DFT results

## rhombohedral Bi$_3$Cd$_5$O$_{12}$ in R-3, no. 148
DFT-r2SCAN results
bulk modulus K: 118 GPa

## hexagonal Hf$_2$GaP in P6$_3$/mmc, no. 194
MACE-MPA-0 (machine-learned potential) results
bulk modulus K: 115 GPa

## tetragonal CaYSb in P4/nmm, no. 129
PET-OMat-S (machine-learned potential) results
bulk modulus K: 44 GPa

## CrB-type NdPt
DFT-r2SCAN results
bulk modulus K: 100 GPa

## 1T-hafnium(IV) selenide
r2SCAN+rVV10 results
bulk modulus K: 35 GPa

## triclinic Cs$_8$Fe$_8$SnGe$_{15}$O$_{48}$ in P1, no. 1
r2SCAN+U results
bulk modulus K: 35 GPa

## trigonal SrLu$_2$H$_4$O$_2$ in P-3m1, no. 164
DFT-r2SCAN results
bulk modulus K: 85 GPa

## geikielite (magnesium metatitanate) in R-3, no. 148
rev-vdW-DF2, under hydrostatic pressure results
bulk modulus K: 167 GPa
experimental value: bulk modulus 161 GPa (single crystal, high-pressure single-crystal X-ray diffraction)

## orthorhombic Ba$_2$NiSn$_3$ in Fmmm, no. 69
DFT-r2SCAN results
bulk modulus K: 43 GPa

## rock-salt titanium monocarbide
SCAN results
bulk modulus K: 267 GPa
experimental value: bulk modulus 240 GPa

## rhombohedral Rb$_2$SrCr$_2$O$_8$ in R-3m, no. 166
DFT-r2SCAN results
bulk modulus K: 43 GPa

## monoclinic Ca$_2$MnGeO$_6$ in P2$_1$/c, no. 14
r2SCAN+U results
bulk modulus K: 194 GPa

## orthorhombic Nb$_{11}$V in Cmmm, no. 65
DFT-PBEsol results
bulk modulus K: 182 GPa

## orthorhombic TiIr in Cmmm, no. 65
DFT-r2SCAN results
bulk modulus K: 242 GPa

## spinel magnesium indium selenide
r2SCAN+rVV10 results
bulk modulus K: 61 GPa

## tetragonal LaSbS in P4/nmm, no. 129
r2SCAN+rVV10 results
bulk modulus K: 74 GPa